First-principles data

Cu2CdGeSe4 (copper cadmium germanium selenide) (P1) was studied in WC, where its calculated energy band gap equals 0.00 eV. Experiment gives Cu2CdGeSe4 (I-42m) a band gap of 1.29 eV (300 K).